First-principles data

r2SCAN+rVV10 gives NaICl4 [C2/c] an electron band mass of 2.70 mₑ. r2SCAN+rVV10 with dielectric-dependent hybrid r2SCAN band edges predicts that cubic ZnS (100) on top of GaP (100), lattice match 2 has a VBO (film − the substrate) of -0.92 eV. In experiments on the interface of ZnS with GaP, the valence band offset is 0.83 eV (GaP's edge is the higher). r²SCAN gives trigonal Zr3CN2 [P-3m1] a bulk modulus K of 250 GPa. HSE06 + spin-orbit coupling gives negative charge carriers (e⁻) in tetragonal zirconium titanium oxide (Zr3TiO8) [I-42m] a Seebeck coefficient α for a doping density of 1e+18/cm³ at 600 K of -788 μV K⁻¹, a Seebeck coefficient α for a doping density of 1e+19/cm³ at 600 K of -589 μV K⁻¹, a Seebeck coefficient α for a doping density of 1e+20/cm³ at 600 K of -391 μV K⁻¹ and a Seebeck coefficient α for a doping density of 1e+21/cm³ at 600 K of -196 μV K⁻¹. r2SCAN+rVV10 gives a-(SnO2)0.479(In2O3)0.198(GeO2)0.323 (remark: a learned potential made the glass) a density ρ of 6.263 g/cm3, a Young's modulus (Y) of 113.196 GPa, an average cation CN of 5.526, a mean bond distance of 2.040 Å and a formation energy of -1.763 eV/atom. r2SCAN+rVV10 with HSE06 band edges gives the Te(In) defect in orthorhombic scandium indium telluride (ScInTe3) [Cmc2_1] (defect formation energy minimized over growth conditions) a formation energy E_f of the defect with charge +1 for a Fermi level at the top of the valence band of 0.74 eV, a formation energy E_f of the defect with charge 0 for a Fermi level at the top of the valence band of 1.16 eV and a formation energy E_f of the defect with charge -1 for a Fermi level at the top of the valence band of 1.75 eV. r²SCAN predicts that ScNiB4 [Pbam] has a C44 of 110 GPa, a C55 of 119 GPa and a C66 of 214 GPa. r2SCAN+U gives monoclinic francium gadolinium molybdenum oxide (FrGdMo2O8) [P2/c] an E(VB) − E(VB−1) in the spin channel of the valence-band maximum of 0.00 eV. SevenNet-0 (machine-learned potential) gives monoclinic Ta-Cu-Au compound TaCu5Au4 [C2/m] a bulk modulus K of 150 GPa. GGA-PBEsol gives trigonal Sn2Ge9Si [P3m1] a lowest optical-branch frequency at the BZ center (negative for an imaginary mode) of 32.95 cm⁻¹. r²SCAN gives monoclinic Cu2CdGeSe2S2 [C2] a calculated band-gap energy of 0.44 eV. r2SCAN+rVV10 predicts that a-Si91N9 (2.351 g/cc) (remark: a learned potential made the glass) has a P of -1.0 GPa. r2SCAN+rVV10 gives monoclinic cesium potassium indium bromide (Cs3KIn2Br6) [C2/m] a density of states effective mass for electrons of 1.6 mₑ, a conduction band effective density of states Nc at 300 K of 4.9e+19 cm^-3, a ΔE to next CB of 0.06 eV, a hole effective mass of 3.3 mₑ, a hole DOS effective mass of 4.7 mₑ and an effective density of states at the valence band edge at 300 K of 2.6e+20 cm^-3. r²SCAN predicts that KHTeO3 [P-1] has a per-atom electron population of the occupied Te(5p) states of 2.0, a centroid of the occupied Te 5p PDOS (E_VBM = 0) of -3.94 eV, a per-atom electron population of the occupied O(2p) states of 5.1 and a centroid of the occupied O 2p PDOS (E_VBM = 0) of -2.44 eV. r2SCAN+rVV10 predicts that monoclinic Sn5GeSe6 [C2/m] has an absorption cross section per unit volume of a small sphere in water from 400 to 700 nm of 8.0 μm²/μm³ and an absorption cross section per unit volume of a small sphere in water from 700 to 1350 nm of 2.0 μm²/μm³. r²SCAN gives rhombohedral NaCrSeS [R3m] (600 K) a lattice thermal conductivity of 3.0 W/(m K), an isotopically pure lattice thermal conductivity of 3.1 W/(m K), a lattice thermal conductivity at a crystallite size of 100 nm of 2.6 W/(m K), a lattice thermal diffusivity of 1.4 mm²/s, a heat capacity at constant volume (Cv) of 2.11 MJ/(m³ K) and a heat-capacity-weighted anharmonic phonon linewidth as a percentage of frequency of 3.1. GGA-PBEsol gives Ag5Pd [P-62m] a lowest optical-branch frequency at the BZ center (negative for an imaginary mode) of 73.71 cm⁻¹. r²SCAN predicts that monoclinic Ta-Mo compound TaMo10 [C2/m] has a density of states at the Fermi level with spin-orbit coupling of 0.47 per eV per atom. r2SCAN+rVV10 predicts that tetragonal K5LiO2S [P4/mmm] has a formation energy relative to the convex hull of 39 meV atom⁻¹, a cohesive energy Ec of 2.99 eV/atom and a density ρ of 1.90 g/cm3. r²SCAN gives trigonal strontium aluminum titanium oxide (Sr3Al2TiO9) [P-3m1] an average volume of strontium atoms by Bader partitioning of 14.9 Å³, an average volume of aluminum atoms by Bader partitioning of 3.1 Å³, an average volume of titanium atoms by Bader partitioning of 6.6 Å³ and an average volume of oxygen atoms by Bader partitioning of 12.4 Å³. r2SCAN+rVV10 gives monoclinic C5H8O3 [C2/c] a cell volume per atom of 8.2 Å³ per atom. Experimentally, C5H8O3 (C2/c) has a volume of 8.71 Å³/atom (100 K, diffraction). r²SCAN gives Cs3K2ScF9 [P-3m1] a degree of spin polarization of the current of -100 %. r²SCAN gives the (110) surface of orthorhombic gadolinium aluminum oxide (Gd3AlO6) [Cmc2_1] an E_surf of 1.07 J/m2. HSE gives the V(Se) defect in hexagonal WMoSe2S2 [P-6m2] a transition level ε(−/0) measured from the VBM of 1.25 eV and a transition level ε(−/0) measured down from the CBM of 0.01 eV. r²SCAN predicts that rhombohedral Ga3Al2P2Sb3 [R3m] (strained +6.75% in shear between [11-20] and [1-100]) has a nearest-neighbor distance averaged over all atoms of 2.479 Å, a shortest bond length from P to its first coordination sphere of 2.371 Å and a longest P bond length in the first coordination shell of 2.541 Å. r²SCAN gives trigonal Ru-Ag compound RuAg [P3m1] (constrained to the RuIr lattice) a product of resistivity and electron mean free path along the c direction of 15.32 10⁻¹⁶ Ω m². OFR2 predicts that tetragonal Mn-Co-Zn compound MnCoZn2 [I4/mmm] (P = 3 GPa) has a DOS within ~0.2 eV of EF of 0.338 states/eV per atom, a Fermi velocity averaged over the Fermi surface of 5.795 10⁵ m/s, a DOS spin polarization near EF of -16.76 % and a maximum local spin moment of 3.421 Bohr magnetons. r2SCAN+rVV10 gives CuPt3O8 [R-3m] an atomization energy per atom with SOC of 4.20 eV/atom. r²SCAN predicts that tetragonal Na5CoSeO2 [P4/mmm] has a maximum local spin moment of 1.846 Bohr magnetons. TM predicts that orthorhombic lutetium sesquisulfide (Lu2S3) [Pnma] has a calculated smallest direct gap of 0.736 eV. BEEF-vdW predicts that tetragonal Pd-Ni compound Pd5Ni [P4/mmm] has a lowest optical-branch frequency at the BZ center (negative for an imaginary mode) of 70.66 cm⁻¹. GGA-PBEsol predicts that trigonal Sr-Mg-Bi compound SrMg2Bi2 [P-3m1] has a lowest optical-branch frequency at the BZ center (negative for an imaginary mode) of 54.59 cm⁻¹.